DFT results

When Ti6CrGa5 (001) (Immm) (6.0-Å-thick slab) is calculated with PBEsol+DMFT, the electronic heat capacity coefficient is 62.32 mJ/(mol K²). When RuPt2Au (R-3m) is calculated with PBEsol+DMFT, the electronic heat capacity coefficient is 12.556 mJ/(mol K²). When La2Pd2Cu (100) (Immm) (9.1-Å-thick slab) is calculated with PBEsol+DMFT, the electronic heat capacity coefficient is 9.170 mJ/(mol K²). When B31 NiSi is calculated with PBEsol+DMFT, the electronic heat capacity coefficient is 1.200 mJ/(mol K²). In the lab, it shows a Sommerfeld coefficient of 1.73 mJ/(mol K²). When CrRu2Ir6 (C2/m) ((001) plane strained biaxially by +0.8%) is calculated with PBEsol+DMFT, the electronic heat capacity coefficient is 21.294 mJ/(mol K²). We ran PBEsol+DMFT on C54 TiGe2 (Fddd) and found that its electronic heat capacity coefficient is 2.826 mJ/(mol K²). When SrLaCo (Cmcm) is calculated with PBEsol+DMFT, the electronic heat capacity coefficient is 6.402 mJ/(mol K²). We ran PBEsol+DMFT on PdGe (P213) and found that its electronic heat capacity coefficient is 0.964 mJ/(mol K²). When SmNiSi (I41md) is calculated with PBEsol+DMFT, the electronic heat capacity coefficient is 5.991 mJ/(mol K²). When Ti3Sn (Pm-3m) ([111] axis strained uniaxially by -0.5%) is calculated with PBEsol+DMFT, the electronic heat capacity coefficient is 16.992 mJ/(mol K²). When Rh3Co (Pm-3m) ([110] axis strained uniaxially by -0.75%) is calculated with PBEsol+DMFT, the electronic heat capacity coefficient is 25.204 mJ/(mol K²). When a sheet of VP2S6 (R3) (1L) is calculated with PBEsol+DMFT, the electronic heat capacity coefficient is 88.920 mJ/(mol K²). We ran PBEsol+DMFT on TaNb2WGa2 (P4mm) (1 + 1 superlattice) and found that its electronic heat capacity coefficient is 9.534 mJ/(mol K²). We ran PBEsol+DMFT on Fe5B2Si (I4/mcm) (at 9 GPa) and found that its electronic heat capacity coefficient is 58.504 mJ/(mol K²). We ran PBEsol+DMFT on Ta3Co2Ga3 (P-62m) and found that its electronic heat capacity coefficient is 27.712 mJ/(mol K²). We ran PBEsol+DMFT on Ti2W5 (R-3m) and found that its electronic heat capacity coefficient is 15.470 mJ/(mol K²).